Q: What does r²SCAN+rVV10 give for tetragonal ordered CoNiAs0.75P0.25 [I4mm, No. 107] (remark: doubtful: the average over energy may be far from the value at the Fermi level itself, and can even change the other way)?
A: The density of states within about 0.4 eV of the Fermi energy is 0.442 states/eV per atom.

Q: What does DFT (r2SCAN) give for monoclinic LaRhTiO6 [C2, No. 5]?
A: The E_hull is 92 meV per atom, the E_coh is 5.91 eV per atom and the mass per unit volume is 5.51 g/cc.

Q: What does DFT (r2SCAN) give for rhombohedral PdAu2In2 [R-3m, No. 166]?
A: The Pd 4d partial density of states at the Fermi level per eV per Pd atom is 0.16, the Au 5d partial density of states at the Fermi level per eV per Au atom is 0.074, the In 5s partial density of states at the Fermi level per eV per In atom is 0.10 and the In 5p partial density of states at the Fermi level per eV per In atom is 0.27.

Q: What does DFT (r2SCAN) give for the (110) surface of Hg5O4Cl2 [Ibam] (ending in Cl over half a plane of Hg, 2 O, Hg and Hg3O2)?
A: The γ_surf is 0.36 J m-2.

Task: estimate the hybrid DFT (HSE06) result for triclinic PON3F2 [P-1, No. 2].
Answer: computed min. direct gap 6.41 eV and computed Eg (with SOC) 6.38 eV

Task: estimate the r²SCANh result for ErInO3 [P63cm].
Answer: electronic contribution to the dielectric constant 3.87, frequency of the lowest Γ-point optical mode 64 cm⁻¹ and ω_max(Γ) with LO–TO splitting 663 cm⁻¹

Q: What does hybrid DFT (HSE06) give for Ba3Te2O9 [P63/mmc]?
A: The electronic contribution to the dielectric constant is 3.45, the refractive index is 1.86, the linear birefringence is 0.021, the normal-incidence reflectance below the band gap is 0.090 and the electronic polarizability is 23.1 Å³ per formula unit.

Task: estimate the DFT (r2SCAN) result for hexagonal Hf6TiSb2 [P-62m, No. 189].
Answer: formation enthalpy -0.35 eV per atom

Q: What does r²SCAN+rVV10 give for rhombohedral Li4Pa3Se8 [R-3m, No. 166]?
A: The E_hull is 71 meV per atom, the E_coh is 4.73 eV per atom, the mass per unit volume is 5.62 g/cc and the heat of formation with spin-orbit effects included is -1.485 eV per atom.

Q: What does DFT (r2SCAN) give for Y3GaAl3 [Imm2]?
A: The Vzz at the Ga nucleus is 4.84 ×10²¹ V/m², the Ga-site field-gradient asymmetry parameter is 0.36, the Ga quadrupolar coupling constant CQ (absolute value) is 20.0 MHz and the highest ν_NQR(Ga) is 10.2 MHz.

Q: What does vdW-DF3-opt1 give for Ca3SnSe4 [P4/mmm]?
A: The volume per atom is 25.8 Å3/atom.

Q: What does r²SCAN+rVV10 give for a-Si24Al14.1O47N14.8 (remark: a learned potential made the glass)?
A: The isochoric specific heat capacity from harmonic phonons at 100 K is 0.227 J g⁻¹ K⁻¹, the isochoric specific heat capacity from harmonic phonons at 150 K is 0.386 J g⁻¹ K⁻¹, the isochoric specific heat capacity from harmonic phonons at 200 K is 0.525 J g⁻¹ K⁻¹, the isochoric specific heat capacity from harmonic phonons at 250 K is 0.643 J g⁻¹ K⁻¹, the isochoric specific heat capacity from harmonic phonons at 300 K is 0.741 J g⁻¹ K⁻¹ and the isochoric specific heat capacity from harmonic phonons at 400 K is 0.886 J g⁻¹ K⁻¹.

Q: What does DFT (r2SCAN) give for monoclinic La2MgTcO6 [C2/m, No. 12]?
A: The formation enthalpy is -3.05 eV per atom.

Q: What does r²SCAN+rVV10 give for triclinic C7H14N4O3 [P-1, No. 2]?
A: The splitting of the top two valence bands is 0.01 eV.

Task: estimate the DFT (r2SCAN) result for tetragonal ordered Ti2Ga0.5Al2.5 [P4/m, No. 83].
Answer: volume-normalised absorption cross-section of a small spherical particle in water over 400–700 nm 15 μm²/μm³ and volume-normalised absorption cross-section of a small spherical particle in water over 700–1350 nm 5.2 μm²/μm³

Task: estimate the hybrid DFT (HSE06) result for C on O's site next to Nb on Zr's site in monoclinic ZrO2 [P21/c].
Answer: pair binding energy (positive means attraction) for EF at midgap 0.12 eV, pair binding energy (positive means attraction) for EF at the CBM -0.41 eV and pair binding energy (positive means attraction) for neutral pair from neutral constituents 1.79 eV

Q: What does hybrid DFT (HSE06) give for CsAu3Te2 [P-3m1]?
A: The computed bandgap energy is 2.46 eV.

Q: What does DFT (LDA) give for rutile tin dioxide [P4_2/mnm, No. 136]?
A: The volume per atom is 11.7 Å3/atom.
When it is measured, the volume is 11.92 Å³/atom (diffraction).

Task: estimate the RPA@r²SCAN result for tetragonal BaLiN [I4mm, No. 107] (remark: doubtful: it includes the strain energy of another functional's geometry).
Answer: formation enthalpy 0.02 eV per atom

Q: What does DFT (r2SCAN) give for normal spinel magnesium indium sulfide?
A: The mass per unit volume is 4.03 g/cc, the ΔE vs. competing phases is -10 meV per atom and the E_coh is 3.66 eV per atom.
In experiments on MgIn2S4 (Fd-3m), the density is 4.132 g/cm³ (spinel, X-ray density).

Task: estimate the DFT (r2SCAN) result for orthorhombic Tb2FeC4 [Ibam, No. 72].
Answer: formation enthalpy -0.35 eV per atom

Task: estimate the HISS result for tetragonal Ti2VAg [P4_2/mmc, No. 131].
Answer: lowest zone-center optical phonon frequency (negative if imaginary) -197.7 cm⁻¹

Q: What does DFT (PBEsol) give for P replacing Te (next to 1 Al) in monoclinic LaAlTe2 [Pm, No. 6] (1 out of 12)?
A: The ΔE_sub is 0.65 eV.

Task: estimate the hybrid DFT (HSE06) result for S on O's site next to Si on Hf's site in monoclinic HfO2 [P21/c] (remark: the host may rearrange around S_O–Si_Hf(+8); S_O–Si_Hf(+8) may not be converged; a level of S_O–Si_Hf may be missing).
Answer: metastable (8+/7+) CTL above the VBM 1.83 eV and metastable (8+/7+) CTL below the CBM 3.86 eV